First-principles data

[r²SCAN] Cs2CaF4 (I4/mmm): electronic part of the relative permittivity (εel) = 2.24, lowest optic-mode frequency ω_opt,min = 54 1/cm, highest optical phonon frequency for q → 0 including the nonanalytic term = 443 1/cm
[r²SCAN] cubic Al3Li4Ge3O12Cl (P-43n, cubic): electronic part of the relative permittivity (εel) = 2.51, minimum optical phonon frequency at q = 0 = 102 1/cm, highest optical phonon frequency for q → 0 including the nonanalytic term = 908 1/cm, average polar-mode frequency ⟨ω⟩ = 245 1/cm
[r²SCAN] orthorhombic SrBr2 (Pmn21, orthorhombic): electronic part of the relative permittivity (εel) = 3.03, minimum optical phonon frequency at q = 0 = 39 1/cm, highest optical phonon frequency for q → 0 including the nonanalytic term = 183 1/cm, average polar-mode frequency ⟨ω⟩ = 76 1/cm
[HSE06] InF3 (R-3c): electronic part of the relative permittivity (εel) = 2.03, minimum optical phonon frequency at q = 0 = 76 1/cm, highest optical phonon frequency for q → 0 including the nonanalytic term = 618 1/cm
[r²SCAN] Cs2SiP2 (Ibam): electronic part of the relative permittivity (εel) = 5.21
[r²SCAN] LiTaF6 (R-3): electronic part of the relative permittivity (εel) = 2.13, minimum optical phonon frequency at q = 0 = 81 1/cm, highest optical phonon frequency for q → 0 including the nonanalytic term = 702 1/cm
[r²SCAN] CaBeO2 (I-42d): electronic part of the relative permittivity (εel) = 3.41, lowest optic-mode frequency ω_opt,min = 164 1/cm, highest optical phonon frequency for q → 0 including the nonanalytic term = 898 1/cm, Pekar factor 1/ε∞ − 1/ε_0 = 0.221
[r²SCAN] triclinic Ti3Sc2Ca3O12 (P1, triclinic): electronic part of the relative permittivity (εel) = 5.09, minimum optical phonon frequency at q = 0 = 109 1/cm, highest optical phonon frequency for q → 0 including the nonanalytic term = 787 1/cm
[r²SCAN] orthorhombic TlPSe2S (Cmmm, orthorhombic): electronic part of the relative permittivity (εel) = 6.52
[r²SCAN] tetragonal Be4CdTe5 (I-4, tetragonal): electronic part of the relative permittivity (εel) = 7.11, minimum optical phonon frequency at q = 0 = 73 1/cm, highest optical phonon frequency for q → 0 including the nonanalytic term = 478 1/cm
[r²SCAN] ScAlSe3 (R3m): electronic part of the relative permittivity (εel) = 6.58
[r²SCAN] rhombohedral CaZrB2O6 (R-3, rhombohedral): electronic part of the relative permittivity (εel) = 3.30
[r²SCAN] tetragonal Ga2Te5 (I4/m, tetragonal): electronic part of the relative permittivity (εel) = 13.07
[r²SCAN] Ca7Mg5Te4O24 (P2): electronic part of the relative permittivity (εel) = 3.43, minimum optical phonon frequency at q = 0 = 40 1/cm, highest optical phonon frequency for q → 0 including the nonanalytic term = 805 1/cm, average polar-mode frequency ⟨ω⟩ = 91 1/cm
[r²SCAN] BiB3O6 (Pca21): electronic part of the relative permittivity (εel) = 4.15, minimum optical phonon frequency at q = 0 = 46 1/cm, highest optical phonon frequency for q → 0 including the nonanalytic term = 1331 1/cm, average polar-mode frequency ⟨ω⟩ = 107 1/cm; vs measured: BiB3O6 (monoclinic, C2): electronic permittivity = 3.3 (single crystal, along c, 300 K, polarized IR reflectivity)
[r²SCAN] monoclinic LiC2O2 (C2/m, monoclinic): electronic part of the relative permittivity (εel) = 2.77, lowest optic-mode frequency ω_opt,min = 90 1/cm, highest optical phonon frequency for q → 0 including the nonanalytic term = 1850 1/cm, vibrational frequency of lithium moving in phase with its own copies = 410 1/cm
[r²SCAN] tetragonal ordered Cs0.4K1.6UO4 (I4/mmm, tetragonal): electronic part of the relative permittivity (εel) = 3.63
[r²SCAN] Rb2NaErF6 (Fm-3m): electronic part of the relative permittivity (εel) = 2.06, minimum optical phonon frequency at q = 0 = -29 1/cm, highest optical phonon frequency for q → 0 including the nonanalytic term = 514 1/cm
[r²SCAN] Y2TeF4 (R-3m): electronic part of the relative permittivity (εel) = 4.82, lowest optic-mode frequency ω_opt,min = 94 1/cm, highest optical phonon frequency for q → 0 including the nonanalytic term = 465 1/cm
[r²SCAN] monoclinic SiAs: electronic part of the relative permittivity (εel) = 9.47
[r²SCAN] monoclinic TaRbOCl4 (P2/c, monoclinic): electronic part of the relative permittivity (εel) = 3.37
[r²SCAN] trigonal SnPb2TeSe2 (P-3m1, trigonal): electronic part of the relative permittivity (εel) = 24.63
[r²SCAN] orthorhombic ThCuAgTe3 (Cmcm, orthorhombic): electronic part of the relative permittivity (εel) = 13.58
[r²SCAN] Pb3I2Br4 (P-3m1): electronic part of the relative permittivity (εel) = 4.85